KGaSnSe4 (#23), at the r2SCAN+rVV10 geometry
functional: G0W0 from HSE06
calculated least direct gap: 3.53 eV
expt.: KGaSnSe4 (γ, cubic, Pa-3): band gap = 2.1 eV

distrontium stannate (#64)
functional: DFT-HSE06
calculated least direct gap: 4.72 eV
calculated band gap with spin-orbit coupling: 4.61 eV
calculated least direct gap with spin-orbit coupling: 4.72 eV
expt.: optical gap = 4.6 eV (roughly, at an unstated temperature, by optical absorption)

BaSrSF2 (P3m1)
functional: DFT-HSE06
calculated least direct gap: 4.70 eV

perovskite gadolinium scandium oxide
functional: DFT-HSE06
calculated least direct gap: 6.22 eV
density: 6.65 g/cm³
energy above competing phases: 8 meV/atom
expt.: density = 6.638 g/cm³ (perovskite, from unit-cell volume)

SrCu2O2 (#141)
functional: HSEsol
calculated least direct gap: 3.09 eV
density: 5.76 g/cm³
energy above competing phases: 0 meV/atom
expt.: band gap = 3.2 eV (p-type), density = 5.51 g/cm³ (single crystal, direct density measurement)

W2TeSe2S (P3m1)
functional: DFT-HSE06
calculated least direct gap: 0.32 eV
calculated band gap with spin-orbit coupling: 0.00 eV

K2NaCuF6 (Fm-3m)
functional: DFT-HSE06
calculated least direct gap: 4.21 eV

NaAgMgSnO4 (#14)
functional: DFT-HSE06
calculated least direct gap: 2.86 eV

Sr2InIrO6 (#14)
functional: DFT-HSE06
calculated least direct gap: 1.51 eV

YSc2IO8 (#65)
functional: DFT-HSE06
calculated least direct gap: 3.40 eV
calculated band gap with spin-orbit coupling: 3.29 eV
calculated least direct gap with spin-orbit coupling: 3.41 eV

Ba3Cr2TaO9 (#40)
functional: r²SCAN+U
calculated least direct gap: 0.21 eV
calculated band gap with spin-orbit coupling: 0.21 eV

C8H9N3O2 (P-1)
functional: DFT-HSE06
calculated least direct gap: 4.40 eV
calculated band gap with spin-orbit coupling: 4.27 eV

CoMnFe(PO4)3 (Pm)
functional: DFT-HSE06
calculated least direct gap: 2.34 eV

GdSCl (#14)
functional: r²SCAN+rVV10
calculated least direct gap: 2.82 eV

RaAl2O4 (#182)
functional: DFT-HSE06
calculated least direct gap: 5.49 eV

ilmenite LN
functional: DFT-HSE06
calculated least direct gap: 5.61 eV
calculated band gap with spin-orbit coupling: 5.61 eV
density: 4.40 g/cm³
energy above competing phases: 24 meV/atom
expt.: LiNbO3 (R3c): smallest direct gap = 4.12 eV (optical absorption), optical gap = 3.95 eV (taking the gap as indirect, at an unstated temperature, by optical absorption, on a near-stoichiometric single crystal), density = 4.6 g/cm³

BiScSe3 (P21/m)
functional: DFT-HSE06
calculated least direct gap: 1.90 eV
calculated band gap with spin-orbit coupling: 0.81 eV

Bi3InTe6 (Cmc21)
functional: DFT-HSE06
calculated least direct gap: 0.89 eV
calculated band gap with spin-orbit coupling: 0.25 eV
calculated least direct gap with spin-orbit coupling: 0.38 eV

ordered Ba0.8Sr0.2S (#71)
functional: DFT-HSE06
calculated least direct gap: 3.23 eV
calculated band gap with spin-orbit coupling: 3.11 eV

Ta9Ir8AuGa2Ge7 (#119)
functional: DFT-HSE06
calculated least direct gap: 1.66 eV

ZrGeF6 (#225)
functional: DFT-HSE06
calculated least direct gap: 5.87 eV
calculated band gap with spin-orbit coupling: 5.84 eV

Ge2ON2 (#12)
functional: r²SCANh
calculated least direct gap: 2.50 eV
calculated band gap with spin-orbit coupling: 2.30 eV
density: 6.20 g/cm³
energy above competing phases: 120 meV/atom

potassium hexafluorotitanate(IV) (#164)
functional: DFT-HSE06
calculated least direct gap: 7.15 eV
calculated band gap with spin-orbit coupling: 7.15 eV

Y4Mo4O11 (Pbam)
functional: DFT-HSE06
calculated least direct gap: 1.03 eV

CuBe2GaTe4 (I-4)
functional: DFT-HSE06
calculated least direct gap: 1.84 eV

CdCr2PaO8 (#119)
functional: DFT-HSE06
calculated least direct gap: 1.94 eV
calculated band gap with spin-orbit coupling: 1.89 eV

Sr2Cu2ZnO2Se2 (I4/mmm)
functional: DFT-HSE06
calculated least direct gap: 1.94 eV
calculated band gap with spin-orbit coupling: 1.89 eV
expt.: band gap = 2.16 eV (powder, diffuse reflectance)

Y3ONS2 (C2/m)
functional: DFT-r2SCAN
calculated least direct gap: 2.68 eV

Fe2V2O7 (C2/m)
functional: DFT-HSE06
calculated least direct gap: 1.38 eV

RbSrInO3 (Cmcm)
functional: DFT-HSE06
calculated least direct gap: 3.56 eV
calculated band gap with spin-orbit coupling: 3.55 eV

CaFeOSe (#36)
functional: GW (G0W0 from r²SCAN)
calculated least direct gap: 2.05 eV
calculated band gap with spin-orbit coupling: 1.91 eV
quasiparticle weight at valence top: 0.63
quasiparticle weight at conduction bottom: 0.73
expt.: band gap = 2.11 eV (polar orthorhombic layered polymorph (Cmc21), powder, diffuse reflectance UV-visible spectroscopy)

Mg2ZnTe3 (Cc)
functional: DFT-HSE06
calculated least direct gap: 2.85 eV
calculated band gap with spin-orbit coupling: 2.56 eV
density: 4.28 g/cm³
energy above competing phases: 11 meV/atom